According to r2SCAN shifted to the HSE06 gap with spin–orbit coupling, Li2PbGeO4 (Pmn21) has a refractive index at long wavelengths of 2.01, an electronic permittivity of 4.02, a refractive index at 589 nm of 2.07, a birefringence at long wavelengths of 0.023, a birefringence at 589 nm of 0.026 and a Abbe number of 20.
At the r2SCAN+rVV10 shifted to the HSE06 gap level, Rb2PrTmS4 (P2/m) shows a refractive index at long wavelengths of 2.16, an electronic permittivity of 4.66, a refractive index at 589 nm of 2.26, a birefringence at long wavelengths of 0.101, a birefringence at 589 nm of 0.129 and a Abbe number of 14.
At the r2SCAN shifted to the HSE06 gap level, RbSc(AsO4)F (Pna21) shows a refractive index at long wavelengths of 1.63, an electronic permittivity of 2.66, a refractive index at 589 nm of 1.65, a birefringence at long wavelengths of 0.013, a birefringence at 589 nm of 0.014 and a Abbe number of 52.
According to r2SCAN+rVV10 shifted to the HSE06 gap, C7H8BrCuNO (#2) has a refractive index at long wavelengths of 1.80, an electronic permittivity of 3.25, a refractive index at 589 nm of 1.86, a birefringence at long wavelengths of 0.255, a birefringence at 589 nm of 0.306 and a Abbe number of 18.
According to r2SCAN+rVV10 shifted to the HSE06 gap, C22H14Br2F4N6O2Zn (#5) has a refractive index at long wavelengths of 1.82, an electronic permittivity of 3.30, a refractive index at 589 nm of 1.89, a birefringence at long wavelengths of 0.234, a birefringence at 589 nm of 0.261 and a Abbe number of 14.
According to r2SCAN shifted to the HSE06 gap, CaPdC2O6 (#148) has a refractive index at long wavelengths of 1.83, an electronic permittivity of 3.36, a refractive index at 589 nm of 1.88, a birefringence at long wavelengths of 0.234, a birefringence at 589 nm of 0.259 and a Abbe number of 21.
At the r2SCAN shifted to the HSE06 gap level, CdPbF4 (#123) shows a refractive index at long wavelengths of 1.73, an electronic permittivity of 3.00, a refractive index at 589 nm of 1.76, a birefringence at long wavelengths of 0.011, a birefringence at 589 nm of 0.011 and a Abbe number of 39.
According to r2SCAN+rVV10 shifted to the HSE06 gap, NaSbI4 (C2/m) has a refractive index at long wavelengths of 2.53, an electronic permittivity of 6.42, a refractive index at 589 nm of 2.95, a birefringence at long wavelengths of 0.091, a birefringence at 589 nm of 0.161 and an onset of direct absorption at 1 per μm of 2.20 eV.
At the r2SCAN+U shifted to the HSE06 gap level, CoCaF6 (#148) shows a refractive index at long wavelengths of 1.64, an electronic permittivity of 2.70, a refractive index at 589 nm of 1.68, a birefringence at long wavelengths of 0.004, a birefringence at 589 nm of 0.005 and a Abbe number of 23.
According to r2SCAN+rVV10 shifted to the HSE06 gap, ZrOSCl6 (#14) has a refractive index at long wavelengths of 1.82, an electronic permittivity of 3.31, a refractive index at 589 nm of 1.87, a birefringence at long wavelengths of 0.161, a birefringence at 589 nm of 0.181 and a Abbe number of 24.
At the r2SCAN+U shifted to the HSE06 gap level, Li3Ni(AsO4)(CO3) (P21/m) shows a refractive index at long wavelengths of 1.69, an electronic permittivity of 2.86, a refractive index at 589 nm of 1.71, a birefringence at long wavelengths of 0.104, a birefringence at 589 nm of 0.109 and a Abbe number of 51.
When B2O3 (P3121) is measured, the refractive index is 1.648 (hexagonal, at 589 nm, only one index listed) and the size of the birefringence is 0.033 (hexagonal). At the r2SCAN shifted to the HSE06 gap level, α-B2O3 shows a refractive index at long wavelengths of 1.62, an electronic permittivity of 2.62, a refractive index at 589 nm of 1.63, a birefringence at long wavelengths of 0.025, a birefringence at 589 nm of 0.026 and a Abbe number of 78.
According to r2SCAN+rVV10 shifted to the HSE06 gap, BaKSbS4 (#11) has a refractive index at long wavelengths of 2.11, an electronic permittivity of 4.44, a refractive index at 589 nm of 2.20, a birefringence at long wavelengths of 0.038, a birefringence at 589 nm of 0.047 and a Abbe number of 14.
At the r2SCAN shifted to the HSE06 gap level, Ba3Bi2TeO9 (P-3c1) shows a refractive index at long wavelengths of 2.19, an electronic permittivity of 4.82, a refractive index at 589 nm of 2.30, a birefringence at long wavelengths of 0.047, a birefringence at 589 nm of 0.050 and a Abbe number of 14.
According to r2SCAN+U+rVV10 shifted to the HSE06 gap, AgCrBr4 (P2/m) has a refractive index at long wavelengths of 2.22, an electronic permittivity of 4.92, a refractive index at 589 nm of 2.50, a birefringence at long wavelengths of 0.082, a birefringence at 589 nm of 0.356 and an onset of direct absorption at 1 per μm of 1.96 eV.
At the r2SCAN+rVV10 shifted to the HSE06 gap level, CuTl2LiS2 (#72) shows a refractive index at long wavelengths of 3.10, an electronic permittivity of 9.60, a refractive index at 589 nm of 3.96, a birefringence at long wavelengths of 0.152, a birefringence at 589 nm of 0.486 and an onset of direct absorption at 1 per μm of 1.57 eV.
Experimentally, ZnIn2S4 (R3m) has a refractive index of 2.5 (single crystal, at 480 nm, interference fringes at 10 micrometre wavelength). Experimentally, ZnIn2S4 (phase not stated) has an electronic permittivity of 6 (in the basal plane, 300 K, uniaxial (non-spinel) modification, infrared). At the r2SCAN shifted to the HSE06 gap level, ZnIn2S4 (I-42m) shows a refractive index at long wavelengths of 2.33, an electronic permittivity of 5.43, a refractive index at 589 nm of 2.47, a birefringence at long wavelengths of 0.031, a birefringence at 589 nm of 0.037 and an onset of direct absorption at 1 per μm of 2.57 eV.
At the r2SCAN+rVV10 shifted to the HSE06 gap level, In3YLa2Te6 (#12) shows a refractive index at long wavelengths of 3.13, an electronic permittivity of 9.83, a refractive index at 589 nm of 3.82, a birefringence at long wavelengths of 0.132, a birefringence at 589 nm of 0.281 and an onset of direct absorption at 1 per μm of 1.81 eV.
According to r2SCAN+rVV10 shifted to the HSE06 gap, Eu(NO3)3 (P21/c) has a refractive index at long wavelengths of 1.73, an electronic permittivity of 2.98, a refractive index at 589 nm of 1.79, a birefringence at long wavelengths of 0.168, a birefringence at 589 nm of 0.203 and a Abbe number of 10.
According to r2SCAN+rVV10 shifted to the HSE06 gap, Pu2LaTl3Te6 (#12) has a refractive index at long wavelengths of 2.90, an electronic permittivity of 8.43, a refractive index at 589 nm of 3.28, a birefringence at long wavelengths of 0.092, a birefringence at 589 nm of 0.218 and an onset of direct absorption at 1 per μm of 1.66 eV.
According to r2SCAN shifted to the HSE06 gap, SnCaO3 (#148) has a refractive index at long wavelengths of 1.85, an electronic permittivity of 3.42, a refractive index at 589 nm of 1.88, a birefringence at long wavelengths of 0.038, a birefringence at 589 nm of 0.041 and a Abbe number of 42.
According to r2SCAN shifted to the HSE06 gap, AgRb2BrF8 (#71) has a refractive index at long wavelengths of 1.67, an electronic permittivity of 2.79, a refractive index at 589 nm of 1.70, a birefringence at long wavelengths of 0.362, a birefringence at 589 nm of 0.403 and a Abbe number of 27.
At the r2SCAN+rVV10 shifted to the HSE06 gap level, NaSbTe2 (#166) shows a refractive index at long wavelengths of 3.91, an electronic permittivity of 15.3, a refractive index at 589 nm of 5.55, a birefringence at long wavelengths of 0.549, a birefringence at 589 nm of 1.818 and an onset of direct absorption at 1 per μm of 1.52 eV.
According to r2SCAN shifted to the HSE06 gap, weberite InCuNa2F7 has a refractive index at long wavelengths of 1.42, an electronic permittivity of 2.02, a refractive index at 589 nm of 1.43, a birefringence at long wavelengths of 0.028, a birefringence at 589 nm of 0.032 and a Abbe number of 71.
According to r2SCAN+U shifted to the HSE06 gap, Nb2FeO6 (#136) has a refractive index at long wavelengths of 2.43, an electronic permittivity of 5.92, a refractive index at 589 nm of 2.64, a birefringence at long wavelengths of 0.090, a birefringence at 589 nm of 0.186 and an onset of direct absorption at 1 per μm of 2.31 eV.
At the r2SCAN shifted to the HSE06 gap level, MnY6Ge2S14 (#143) shows a refractive index at long wavelengths of 2.53, an electronic permittivity of 6.39, a refractive index at 589 nm of 2.67, a birefringence at long wavelengths of 0.032, a birefringence at 589 nm of 0.037 and an onset of direct absorption at 1 per μm of 2.72 eV.
At the r2SCAN+U shifted to the HSE06 gap level, MgNi(TeO3)2 (C2/c) shows a refractive index at long wavelengths of 2.15, an electronic permittivity of 4.63, a refractive index at 589 nm of 2.22, a birefringence at long wavelengths of 0.126, a birefringence at 589 nm of 0.140 and a Abbe number of 22.
At the r2SCAN+rVV10 shifted to the HSE06 gap level, ZnSrBaAs2 (#36) shows a refractive index at long wavelengths of 3.05, an electronic permittivity of 9.30, a refractive index at 589 nm of 3.60, a birefringence at long wavelengths of 0.031, a birefringence at 589 nm of 0.153 and an onset of direct absorption at 1 per μm of 1.34 eV.
At the r2SCAN+rVV10 shifted to the HSE06 gap level, C9H11ClCuN6 (#31) shows a refractive index at long wavelengths of 1.69, an electronic permittivity of 2.85, a refractive index at 589 nm of 1.71, a birefringence at long wavelengths of 0.166, a birefringence at 589 nm of 0.187 and a Abbe number of 34.
At the r2SCAN+rVV10 shifted to the HSE06 gap level, Rb2MnZr3S8 (R3m) shows a refractive index at long wavelengths of 2.37, an electronic permittivity of 5.63, a refractive index at 589 nm of 2.67, a birefringence at long wavelengths of 0.321, a birefringence at 589 nm of 0.560 and an onset of direct absorption at 1 per μm of 1.85 eV.
At the r2SCAN+rVV10 shifted to the HSE06 gap level, MgGa2Cl8 (C2/c) shows a refractive index at long wavelengths of 1.72, an electronic permittivity of 2.97, a refractive index at 589 nm of 1.75, a birefringence at long wavelengths of 0.026, a birefringence at 589 nm of 0.028 and a Abbe number of 44.
According to r2SCAN shifted to the HSE06 gap, NaCa2IO6 (P21/c) has a refractive index at long wavelengths of 1.78, an electronic permittivity of 3.16, a refractive index at 589 nm of 1.80, a birefringence at long wavelengths of 0.018, a birefringence at 589 nm of 0.018 and a Abbe number of 49.